rhombohedral Sn₃Bi₂Se₆ (R3̄m, rhombohedral) by r2SCAN+rVV10 -> density 6.76 g/cm³, energy above competing phases 22 meV/atom, cohesive energy 3.32 eV/atom [experimental value: Sn3Bi2Se6 (cubic, Fm-3m): density = 6.5578 g/cm³ (calculated from X-ray cell)]
A15 IrNb₃ by AM05 -> volume 16.8 Å³ per atom [experimental value: volume = 16.89 Å³/atom (diffraction)]
monoclinic Nb₂CuTe₄ (C2/m, monoclinic) by r²SCAN -> reflectance (450 nm) 47 %, reflectance (550 nm) 44 %, reflectance (633 nm) 41 %, reflectance (650 nm) 41 %
rhombohedral Sc₂C(112̄0) (R3̄m, rhombohedral), d_slab = 13.2 Å by PET-OMat-S (machine-learned potential) -> surface energy 1.43 J/m²
BaCd2O3 (Immm) by DFT-LDA -> bulk modulus 119 GPa
YIr3Zn2 (P6/mmm), 193Ir Mössbauer spectrum by r²SCAN -> isomer shift against Ir metal (Ir) 0.29 mm/s
triclinic Sr₂B₅O₉(OH)·H₂O (P1, triclinic) by r²SCAN (remark: without LO-TO splitting) -> top optical phonon 3803 cm⁻¹
monoclinic Bi₄Te₅S (Cm, monoclinic) by r2SCAN with spin–orbit coupling (remark: The undoped crystal's own electrons and holes change the coefficient by 10 μV/K or more up to 10¹⁹ per cm³ at 300 K, up to 10²⁰ at 600 K and up to 10²⁰ at 900 K, and the second set's often at heavier doping and lower temperature too. Those values, of which some even have their sign reversed, hang on the gap, and on giving electrons and holes the same relaxation time. r2SCAN usually makes a gap too narrow. HSE06 gives these bands a gap of 0.04 eV) -> undoped Seebeck coefficient (300 K) -11 μV/K, undoped Seebeck coefficient (600 K) -6 μV/K, undoped Seebeck coefficient (900 K) -7 μV/K
tetragonal SnGa₂MgN₄ (I4̄2m, tetragonal), at 300 kelvin by r²SCAN -> cubic forces at classical thermal displacements percent of harmonic 14, four phonon percent of heat carrying phonons scattering 2, tunnelling percent of conductivity 0.00
trigonal MnGd₆Si₂S₁₄ (P3, trigonal) by r²SCAN -> nearest neighbours (Si–S) 2.09 Å, nearest neighbours (Mn–S) 2.56 Å, nearest neighbours (Gd–S) 2.77 Å
orthorhombic Bi₂In₃Ag (Cmcm, orthorhombic) by r2SCAN+rVV10 -> plasma frequency 5.12 eV, rms Fermi velocity 8.77 ×10⁵ m/s, resistivity times mean free path 17.7 ×10⁻¹⁶ Ω m², lowest plasma frequency 4.24 eV, highest plasma frequency 6.33 eV, resistivity times mean free path along best axis 12.3 ×10⁻¹⁶ Ω m²
Sr2Rh2Si (C2/c) by r²SCAN -> net moment 0.00 μB per atom
orthorhombic Al₃YCaO₇ (Cmm2, orthorhombic) by r²SCAN -> gap slope with pressure 29.8 meV/GPa, theoretical gap slope with log volume -3.57 eV, theoretical least direct gap slope with log volume -3.31 eV, hydrostatic bulk modulus 120 GPa
monoclinic C₁₆H₁₂Cl₂O₃ (Cc, monoclinic) by HSE -> theoretical band gap 4.06 eV
Ca2Mn(BO3)2 (C2/m) by r2SCAN+U shifted to the HSE06 gap -> refractive index at long wavelengths 1.77, electronic permittivity 3.13, refractive index at 589 nm 1.79, birefringence at long wavelengths 0.060, birefringence at 589 nm 0.062, Abbe number 53
rhombohedral SnPt₃O₈ (R3̄m, rhombohedral) by HSE -> energy of formation -0.70 eV per atom